We ran r2SCAN+U on layered CrLiO₂ and found that its maximum local moment m_max is 2.41 μB, its saturation magnetization is 0.00 T and its energetic preference for ferromagnetism over the lowest-lying alternative ordering is -45 meV per magnetic atom. As measured, it has an ordered moment of 2.68 μB (for Cr, neutron diffraction).

We ran DFT-HSE06 on Sr3IrO5 [C2/c] and found that its maximum local moment m_max is 0.51 μB, its saturation magnetization is 0.00 T and its energetic preference for ferromagnetism over the lowest-lying alternative ordering is -6 meV per magnetic atom.

When Fe22GaB6 [F-43m] is calculated with DFT-r2SCAN, the maximum local moment m_max is 3.06 μB, the saturation magnetization is 2.05 T, the abs(P(E_F)) is 26 % and the energetic preference for ferromagnetism over the lowest-lying alternative ordering is 51 meV per magnetic atom.

When InTi [P4/mmm] is calculated with DFT-r2SCAN, the maximum local moment m_max is 0.82 μB, the saturation magnetization is 0.00 T, the abs(P(E_F)) is 0.00 % and the energetic preference for ferromagnetism over the lowest-lying alternative ordering is -17 meV per magnetic atom.

We ran DFT-r2SCAN on SnNi₄MnMg₂ [I4/mmm] and found that its maximum local moment m_max is 3.89 μB, its saturation magnetization is 0.57 T, its abs(P(E_F)) is 40 % and its energetic preference for ferromagnetism over the lowest-lying alternative ordering is 21.7 meV per magnetic atom.

We ran DFT-r2SCAN on Al₂Y₇Te₂ [Imm2] and found that its maximum local moment m_max is 0.21 μB, its saturation magnetization is 0.00 T, its abs(P(E_F)) is 0.00 % and its energetic preference for ferromagnetism over the lowest-lying alternative ordering is -12 meV per magnetic atom.

When Ni5O6 [C2/m] is calculated with DFT-r2SCAN, the maximum local moment m_max is 1.56 μB, the saturation magnetization is 0.00 T and the energetic preference for ferromagnetism over the lowest-lying alternative ordering is -89 meV per magnetic atom.

When NbCrYO₆ [Pc] is calculated with r2SCAN+U (remark: the magnetic order is undecided), the maximum local moment m_max is 2.08 μB, the saturation magnetization is 0.23 T, the abs(P(E_F)) is 100 % and the energetic preference for ferromagnetism over the lowest-lying alternative ordering is 0.0 meV per magnetic atom.

When CuMg₇O₁₆ [P-1] is calculated with DFT-r2SCAN (remark: the magnetic order is undecided), the maximum local moment m_max is 0.66 μB, the saturation magnetization is 0.05 T and the energetic preference for ferromagnetism over the lowest-lying alternative ordering is 0.0 meV per magnetic atom.

We ran DFT-r2SCAN on AlPt₇ [P4/mbm] (remark: the magnetic order is undecided) and found that its maximum local moment m_max is 0.20 μB, its saturation magnetization is 0.06 T, its abs(P(E_F)) is 13 % and its energetic preference for ferromagnetism over the lowest-lying alternative ordering is -1 meV per magnetic atom.

We ran DFT-r2SCAN on Mo₃Ti₅ [R-3m] (remark: the magnetic order is undecided) and found that its maximum local moment m_max is 0.23 μB, its saturation magnetization is 0.10 T, its abs(P(E_F)) is 1 % and its energetic preference for ferromagnetism over the lowest-lying alternative ordering is 0.0 meV per magnetic atom.

When Co₃Fe [P-6m2] is calculated with OFR2, the maximum local moment m_max is 2.52 μB, the saturation magnetization is 2.01 T, the abs(P(E_F)) is 70 % and the energetic preference for ferromagnetism over the lowest-lying alternative ordering is 58 meV per magnetic atom.

When HoCdMnScO6 [P21/c] is calculated with r2SCAN+U (remark: 4f moments left out), the maximum local moment m_max is 2.60 μB, the saturation magnetization is 0.00 T and the energetic preference for ferromagnetism over the lowest-lying alternative ordering is -3 meV per magnetic atom.

We ran r2SCAN+U on K2CuV2O8 [P21] (remark: the magnetic order is undecided) and found that its maximum local moment m_max is 0.77 μB, its saturation magnetization is 0.06 T and its energetic preference for ferromagnetism over the lowest-lying alternative ordering is 0.0 meV per magnetic atom.

We ran DFT-r2SCAN on La₂₃PdO₄₈ [Pm] (remark: the magnetic order is undecided) and found that its maximum local moment m_max is 0.28 μB, its saturation magnetization is 0.01 T and its energetic preference for ferromagnetism over the lowest-lying alternative ordering is 0.0 meV per magnetic atom.

We ran DFT-r2SCAN on Ag8Cu8Hg7MnGe8S32 [I-4] (remark: the magnetic order is undecided) and found that its maximum local moment m_max is 4.23 μB, its saturation magnetization is 0.04 T and its energetic preference for ferromagnetism over the lowest-lying alternative ordering is 0.0 meV per magnetic atom.